BaTbCuS3 (Cmcm) by r²SCAN+rVV10 → enthalpy of formation -2.01 eV atom⁻¹
RaAc3 (Pm-3m) by DFT (r2SCAN) → enthalpy of formation 0.13 eV atom⁻¹
BaFe2P2 (I4/mmm) by DFT (PBE) → enthalpy of formation -0.85 eV atom⁻¹
Li2MnInO4 (P4/mmm) by DFT (r2SCAN) → enthalpy of formation -1.97 eV atom⁻¹
Be2ZnCu3 (P-3m1) by DFT (LDA) → enthalpy of formation -0.08 eV atom⁻¹
CaMn2O5 (Cmcm) by r²SCAN+U → enthalpy of formation -2.24 eV atom⁻¹
LiBaBi (P6_3/mmc) by r²SCAN+rVV10 → enthalpy of formation -1.03 eV atom⁻¹
hcp TcH by DFT (r2SCAN) → enthalpy of formation -0.08 eV atom⁻¹
MgMn2Se3 (Cmcm) by DFT (PBE) → enthalpy of formation -0.67 eV atom⁻¹
K2NiF6 (Fm-3m) by r²SCANh → enthalpy of formation -2.52 eV atom⁻¹; vs experiment: formation enthalpy = -1963 kJ/mol (at 298 K, by solution calorimetry)
GdHfRe4 (P6_3mc) by DFT (r2SCAN) → enthalpy of formation -0.24 eV atom⁻¹
LiPdH (P4/mmm) by DFT (r2SCAN) → enthalpy of formation -0.40 eV atom⁻¹
Ta3Ru2Ti (P4/mmm) by DFT (LDA) (remark: doubtful: it includes the strain energy of another functional's geometry) → enthalpy of formation -0.25 eV atom⁻¹
Sc2NiB6 (P2/m) by DFT (PBE) → enthalpy of formation -0.65 eV atom⁻¹
As2O3 (Fdd2) by r²SCAN+D4 → enthalpy of formation -1.24 eV atom⁻¹; vs experiment: As4O6 (monoclinic, P21/c): formation enthalpy = -313 kcal/mol (298 K)
alpha2-trititanium aluminide by vdW-DF-C09 (remark: doubtful: it includes the strain energy of another functional's geometry) → enthalpy of formation -0.28 eV atom⁻¹; vs experiment: formation enthalpy = -23.5 kcal/mol (298 K)
SrMgSn (Pnma) by hybrid DFT (HSE06) → enthalpy of formation -0.64 eV atom⁻¹
SbO(PO4) (C2/c) by DFT (r2SCAN) → enthalpy of formation -1.93 eV atom⁻¹
LaNiPb (P6_3/mmc) by DFT (r2SCAN) → enthalpy of formation -0.44 eV atom⁻¹
CsSb2O3Br (Fmm2) by r²SCAN+rVV10 → enthalpy of formation -1.60 eV atom⁻¹
Yb3Rh3Ga8 (Immm) by DFT (r2SCAN) → enthalpy of formation -0.70 eV atom⁻¹
LaH3 (Fm-3m) by SCAN → enthalpy of formation -0.70 eV atom⁻¹
Os2Be (I4/mcm) by DFT (PBEsol) → enthalpy of formation -0.03 eV atom⁻¹
CuAlSiSe4 (I-4) by hybrid DFT (HSE06) → enthalpy of formation -0.67 eV atom⁻¹